DFT results

PBE run on ordered CaSn0.5Ge0.5(010) surface in Amm2, 4.7 Å film finished: specific surface energy = 0.83 J/m2
r2SCAN+U run on double perovskite Ca2CrMoO6 finished: max. AM spin splitting = 0.08 eV, mean altermagnetic spin-splitting energy ⟨ΔE⟩ = 0.018 eV, altermagnetic (AM) stabilisation energy ΔE = min(E_non-AM) − min(E_AM) = 7.3 meV per magnetic atom
r²SCAN run on ScSe in P63/mmc finished: resistivity ρ at 300 K = 34.4 μΩ cm
PBEsol run on AlBAs2 in P-4m2, +2% biaxial strain in the (001) plane finished: elastic tensor component C13 = 57.87 GPa, elastic tensor component C33 = 167.6 GPa, elastic tensor component C44 = 72.28 GPa, E(ε) − E(0) = 7.273 meV/atom, average of the two in-plane principal stresses (tension taken as positive) = 3.187 GPa, Poisson's ratio (Hill) = 0.216
r2SCAN, against HSE06's band edges run on LaTh3N5 in R3m, H_{i} center finished: donor energy level below the bottom of the conduction band = 0.60 eV, H_i acceptor level above the VBM = 1.38 eV, deepest defect transition level, from the nearer of the VBM and CBM = 0.60 eV
HSE06@PBE run on zinc metastannate in R32, on the lattice of CdSnO3 finished: calculated minimum vertical band gap = 2.240 eV; vs lab value: unstrained ZnSnO3 (R-3): band gap = 3.7 eV (powder, optical absorption)
PBE run on KLiSi2O5 in P2_1 finished: calculated smallest valence-to-conduction band separation at the same k-point = 4.77 eV
PBE run on KTl2 in Imma finished: formation enthalpy = -0.12 eV atom⁻¹
PBEsol run on LiAgCl2 in P4/mmm (remark: without LO-TO splitting) finished: top zone-centre optical mode = 210 1/cm
PET-OMAD-S (machine-learned potential) run on D022 tantalum trialuminide finished: average volume per atom = 15.6 Å3/atom; vs lab value: volume = 15.75 Å³/atom (293 K, diffraction)
WC run on YNiSb in F-43m finished: effective mass of electrons = 0.77 m₀
PBEsol+DMFT at 600 K, paramagnetic run on RbNiO2 in C2/m, double counting: following, kelvin: 600 finished: largest screened local moment along one axis from paramagnetic DMFT = 1.0 μ_B, maximum instantaneous local moment along a single axis (DMFT) = 1.38 μ_B
HSE06+D3 run on alpha-ZrNI in Pmmn finished: magnetic moment = 0.00 μB/atom
r2SCAN, of the electrons alone run on zirconyl carbonate in Amm2 finished: Δn = 0.095, refractive index (RI) = 2.083
PBEsol run on anatase hafnia in I4_1/amd (remark: doubtful) finished: orientation-averaged linear thermal expansion coefficient α_L(300 K) = 1.409 ×10⁻⁶ K⁻¹, macroscopic Grüneisen parameter at room temperature = 0.355; vs lab value: HfO2 (monoclinic, baddeleyite type, P21/c): linear thermal expansion coefficient = 5.85 10⁻⁶/K
r2SCAN+rVV10 run on In3Sn4P3S4 in R3m finished: density = 4.94 g/cc, energy above the convex hull of competing phases = 73 meV/atom, E_coh = 3.57 eV atom⁻¹
r2SCAN+rVV10 run on AgHg2SbF6 in R-3 finished: minimum plasma frequency over polarization directions = 0.16 eV, solar absorption efficiency of a flat surface = 50 %, Q_LSP (−ε′/ε″) at 633 nm = 1.29, reflectance at 633 nm = 51 %
HSE06 run on Hf2NbO5N in Pc finished: formation enthalpy = -2.95 eV atom⁻¹
PET-OMAD-S (machine-learned potential) run on AlB2-type tantalum diboride in P6/mmm finished: average volume per atom = 9.0 Å3/atom; vs lab value: volume = 8.98 Å³/atom (diffraction)
r²SCAN run on RbCdSb in P2_13, temperature: 300 finished: proportion of heat-carrying phonon scattering due to four-phonon interactions in an r2SCAN BTE calculation at room temperature = 8 %, phonon mean free path at 50% cumulative lattice thermal conductivity at room temperature (BTE, r2SCAN) = 18.4 nm
PBEsol run on gamma-CuTi-type ZrAg, at 12 GPa finished: lattice parameter a = 3.355 angstrom, unit cell dimension c = 6.342 angstrom, density = 9.262 g/cc, mean nearest-neighbour distance = 2.802 angstrom, minimum first-shell coordination distance d_min of Zr = 2.829 angstrom, longest Zr bond length in the first coordination shell = 3.362 angstrom; vs lab value: ZrAg (B11, P4/nmm) at ambient pressure: a = 3.471, c = 6.603 Å
DD-r2SCANH with spin-orbit coupling run on CsBa2SnS4Cl in I4/mcm finished: excess of the smallest direct bandgap over the fundamental bandgap at the DD-r2SCANH level = 0.07 eV
a learned potential, harmonic, on a structure that the potential relaxed and DFT didn't run on Zr2TiTcGe2 in Immm finished: minimum optical mode frequency at Γ from a machine-learning force field (MLFF, imaginary modes negative) = 121 1/cm, ML-potential frequency of the top Gamma-point phonon excluding the LO shift = 305 1/cm, MLIP-predicted frequency of the softest cell-doubling mode (negative for an unstable mode) = -40 1/cm, largest imaginary phonon frequency from a machine-learning potential (given as negative, 0 if none) = -40 1/cm, phonon ω_max (MLIP) = 311 1/cm
r²SCAN run on Th3In2Po3 in P4/mmm finished: average volume per atom = 34.2 Å3/atom
PBEsol run on Cr2B3 in Cmcm finished: formation enthalpy = -0.48 eV atom⁻¹
r²SCAN run on RhSCl in P6_3mc finished: formation enthalpy = -0.76 eV atom⁻¹
r²SCAN run on KMoO2N in P4mm finished: average volume per atom = 14.7 Å3/atom
r²SCAN run on YbCu4Ag in F-43m finished: formation enthalpy = -0.18 eV atom⁻¹
PBEsol run on Ga2AlAs3 in I-4m2 finished: hole effective mass m_h* harmonically averaged over directions = 0.123 m₀
vdW-DF3-opt2 run on PbGeS2 in P2_1/m finished: density = 6.07 g/cc, energy above the convex hull of competing phases = 51 meV/atom
HSE06 run on lithium niobate in Pnma (remark: without LO-TO splitting) finished: top zone-centre optical mode = 910 1/cm; vs lab value: LiNbO3 (R-3): highest zone-centre phonon = 738 cm⁻¹ (powder, Raman scattering)
r²SCAN run on YPSe in P4/nmm finished: formation enthalpy = -1.57 eV atom⁻¹